Simulation summary

crystal; symmetry; case; lab value; theory; remark; result
Li2Si2O5; P21/c; -; Li2Si2O5 (amorphous): density = 2.347 g/cm³; r2SCAN; -; "crystal density 2.56 g/cm³; E_hull (compound itself excluded from the hull) 37 meV atom⁻¹; atomization energy per atom 5.76 eV atom⁻¹"
RbBe2CrF8; R-3; -; -; HSE06; -; calculated minimum vertical gap between the valence and conduction bands 6.05 eV
CrV(PO4)2; P1; -; -; r2SCAN+U; -; average volume per atom 11.7 Å3/atom
Sn4Hg2Se2STe3; Pm; -; -; HSE06; -; formation energy -0.29 eV atom⁻¹
Sc2Cu2In; P4/mbm; -; -; r2SCAN; -; magnetic moment per atom 0.00 μB per atom
As2Se3; C2/m; -; "As2Se3 (monoclinic, P21/c): density = 4.85 g/cm³ (single crystal, 293 K); As2Se3 (phase not stated): cohesive energy = 2.93 eV per atom (heats of formation)"; r2SCAN+rVV10; -; "crystal density 5.31 g/cm³; E_hull (compound itself excluded from the hull) 14 meV atom⁻¹; atomization energy per atom 2.97 eV atom⁻¹"
ScInTeO6; P-31c; -; -; r2SCAN; -; "α_e 1.49; electron polaron binding energy 102 meV; e⁻ polaron eff. mass 0.49 m₀; mean energy of the longitudinal polar phonons 67 meV"
Mg45Ca36Zr19 metallic glass (at.%); -; -; -; r2SCAN; "a learned potential made the glass; the alloy has partly unmixed; this method failed its lab check"; total thermal conductivity κ_tot at 600 K 12.2 W m⁻¹ K⁻¹
Y3Ir2PdAl3; P-62m; -; -; r2SCAN; -; "Y 4d PDOS per atom integrated over occupied states 2.1; centre of gravity of the occupied Y 4d states with respect to the Fermi energy -2.72 eV; Ir 5d PDOS per atom integrated over occupied states 8.2; centre of gravity of the occupied Ir 5d states with respect to the Fermi energy -2.72 eV; Pd 4d PDOS per atom integrated over occupied states 9.3; centre of gravity of the occupied Pd 4d states with respect to the Fermi energy -3.89 eV"
ullmannite-type IrSbSe; -; (110) surface plane, Se-terminated, with Ir2SbSe beneath; -; r2SCAN; -; "E_SS − E_V (filled surface states) 0.42 eV; energy separation of unfilled surface states below the conduction-band bottom 0.89 eV; isotropic part of the surface stress tensor (positive for tension) 0.6 N/m"
orthorhombic LiGaS2; -; -; -; r2SCAN; -; largest eigenvalue of κ_lat (r2SCAN, phonon BTE, T = 300 K) 13.49 W m⁻¹ K⁻¹
C10H5BrO3; P-1; -; -; HSE06; -; "calculated minimum vertical gap between the valence and conduction bands 3.57 eV; calculated electronic band gap E_g with SOC included 3.50 eV"
Na2GeBr4; Pbam; -; -; r2SCAN+rVV10; -; m_e* 0.59 m₀
inverse perovskite Ca3SnO; -; uniaxially strained by +1.5% along [111]; unstrained Ca3SnO (cubic antiperovskite, Pm-3m): a = 4.83 Å; HSE06; -; "length of lattice vector a 4.850 Å; crystal density 3.712 g/cm³; average nearest-neighbor distance 2.622 Å; shortest Sn–X distance (X in the first shell) 3.409 Å; maximum distance from Sn to its first-shell neighbors 3.449 Å; strain averaged over the two transverse directions -0.221 %"
Na3AcBi2Te6; C2/m; -; -; r2SCAN+rVV10; -; formation energy -0.97 eV atom⁻¹
Cu5Au2Zn4; C2/m; -; -; r2SCAN; -; bulk modulus 140 GPa
CaH4Se2Br2; C2/m; -; -; vdW-DF-cx; -; reciprocal of the direction-averaged inverse hole effective mass 0.957 m₀
BaMg3TiN4; Cm; Mg antisite on the Ti site (MgTi); -; r2SCAN with HSE06 band edges; further charges may be stable; "ZPL of the conduction-band-to-defect transition (initial charge state -1) 2.28 eV; E_rel (e⁻ capture at q = -1) 0.41 eV; mean energy of the phonons coupled to electron capture by a center of charge -1 53 meV; S (Huang–Rhys, lower bound) for e⁻ capture at q = -1 7.7; classical barrier for nonradiative electron capture in the -1 charge state 2.12 eV; photoluminescence peak energy for radiative recombination of a conduction-band electron with the defect in charge state -1 1.86 eV"
Sr2Cu3ZnSn4; P-4m2; -; -; r2SCAN; -; density of states at the Fermi level 0.37 per eV per atom
ErCoC2; Amm2; -; -; r2SCAN; -; average volume per atom 11.6 Å3/atom
W2ReRh3; P2/c; -; -; r2SCAN; -; mean E_vac for a set of vacancies 3.10 eV
Sc4Mo2Ge3C3; C2/c; -; -; HSE06; -; calculated bandgap 0.00 eV
MnFe2Ga3; Cmmm; -; -; r2SCAN; -; "rigidity modulus 66.0 GPa; Young's modulus (Y) 169 GPa; Poisson ratio 0.28; crystal density 7.86 g/cm³; bulk modulus under hydrostatic loading 127 GPa; universal elastic anisotropy (A_U) 1.1"
GaAl2As3; Cc; -; -; r2SCAN; -; "max. thickness-shear k² 0.3 %; max. e31,f (clamped film) 0.12 C/m²; maximum piezoelectric energy-harvesting figure of merit (FOM) 0.2 GPa"
ScAl2Sn; I4/mmm; -; -; r2SCAN; -; calculated electronic band gap E_g with SOC included 0.00 eV
Rb2Ge3Br8; C2/m; -; -; r2SCAN+rVV10; -; "effective mass of electrons along the crystallographic b axis 0.36 m₀; m_e* along c 0.59 m₀; effective mass of electrons normal to the (100) plane 2.2 m₀"
Sc12Ni6Si; Im-3; -; -; r2SCAN; -; "crystal density 4.29 g/cm³; E_hull (compound itself excluded from the hull) 35 meV atom⁻¹; atomization energy per atom 4.65 eV atom⁻¹; Fermi-level density of states 1.17 per eV per atom"
Bi4WO8Te; Ima2; (100) surface plane; -; r2SCAN; may be polar; surface formation energy 1.14 J m-2
Sn2SbTe2; R-3m; -; -; r2SCAN+rVV10; -; formation energy -0.20 eV atom⁻¹
rock-salt NaI; -; Na vacancy hopping, q=-1; -; RPA+ on r2SCAN's orbitals; -; migration barrier for the shortest hop (4.57 Å) 0.53 eV
VMnFe; P4/nmm; -; -; LDA; doubtful: the cell isn't fully relaxed; average volume per atom 10.8 Å3/atom
Sr2TaN3; C2/c; Ta vacancy (VTa); -; r2SCAN with HSE06 band edges; -; "number of singly occupied orbitals in the +3 charge state 0.00; number of singly occupied orbitals in the +1 charge state 0.00; number of singly occupied orbitals in the 0 charge state 1; number of singly occupied orbitals in the -1 charge state 0.00; number of singly occupied orbitals in the -3 charge state 0.00; number of singly occupied orbitals in the -4 charge state 1"